Simulation summary

K$_2$FeGeTe$_4$ (I$\bar{4}$2m), +0.5% uniaxial strain along [001] by r²SCAN+rVV10 => maximum spin magnetic moment on a single atom 3.505 μ_B, strain energy per atom 0.147 meV/atom, uniaxial stress (tension positive) 0.298 GPa
(100)-oriented CuMnBiSe$_3$ surface (P2$_1$/m), 15.1 Å film by r²SCAN (remark: not the ground state) => maximum spin magnetic moment on a single atom 4.422 μ_B
VGaF6 (R-3), +2.25% biaxial strain in the (0001) plane by HSE12s => maximum spin magnetic moment on a single atom 1.679 μ_B, strain energy per atom 1.541 meV/atom, direction-averaged in-plane stress σ$_{ip}$ (positive for tension) 0.862 GPa
Cs2MnF2Cl4 (I4/mmm) by PBEsol+U => maximum spin magnetic moment on a single atom 3.157 μ_B
Li$_2$ReBr$_6$ (P$\bar{3}$1m), 2D form, 2 layers by DFT-LDA (remark: not the ground state) => maximum spin magnetic moment on a single atom 2.256 μ_B
α-Mn$_2$O$_3$ (Ia$\bar{3}$) by rMGGAC => maximum spin magnetic moment on a single atom 3.888 μ_B [experiment: Mn2O3 (Pbca): ordered moment 3.5 μB (for Mn, 2 K, neutron powder diffraction)]
Cs$_2$CuMnI$_5$Cl (Fmm2), spins parallel by HSEsol => maximum spin magnetic moment on a single atom 4.184 μ_B
Cu$_2$MnSiS$_3$Se (Cm), at 7.5 GPa by WC => maximum spin magnetic moment on a single atom 4.021 μ_B
C$_{12}$H$_{11}$Cl$_3$CoN$_6$ (P$\bar{1}$), at 1 GPa by SCAN0 => maximum spin magnetic moment on a single atom 2.689 μ_B
MgHOF (Pnma), P substituting for O, 1 in 8 by HSE (remark: doubtful: two programs disagree under PBEsol) => maximum spin magnetic moment on a single atom 0.378 μ_B
Sr$_2$Fe$_2$OS$_2$Br$_2$ (I4/mmm) by HSE12 => maximum spin magnetic moment on a single atom 3.632 μ_B
CoIn$_2$TiO$_6$ (R3), +0.75% biaxial strain in the (0001) plane by GGA-PBEsol => maximum spin magnetic moment on a single atom 2.520 μ_B, strain energy per atom 1.156 meV/atom, direction-averaged in-plane stress σ$_{ip}$ (positive for tension) 2.400 GPa